DFT results

| crystal | symmetry | expt. | method | result |
|---|---|---|---|---|
| ThTe₃ | Cmcm, #63 | - | r2SCAN + SOC | energy separation of the spin-split valence bands 0.00 meV; valence-band spin-splitting coefficient α 0.00 eV Å; spin-orbit-induced spin splitting in the conduction band 0.00 meV; CB spin-splitting coefficient α 0.00 eV Å |
| Rb₂UO₄ | I4/mmm, #139 | formation enthalpy -1923 kJ/mol, or -2.847 eV/atom (298.15 K, solution calorimetry) | r2SCAN+U | ΔHf -2.81 eV atom⁻¹ |